crystal; symmetry; case; experiment; method; result
FeSmSi; No. 129; (001) surface plane, terminated by Sm over Si; -; r²SCAN; outward relaxation of surface Sm atoms relative to the slab center -0.09 Å
ErOF; No. 62; -; -; r²SCAN; heat of formation -4.24 eV atom⁻¹
orthorhombic Si2N2O; -; Pt_i migration, net charge 0; -; HSE06; migration barrier height along [0 0 1] 0.70 eV
Pt3Nb; No. 11; -; volume = 15.35 Å³/atom (diffraction); PBE; average volume per atom 15.9 Å³ per atom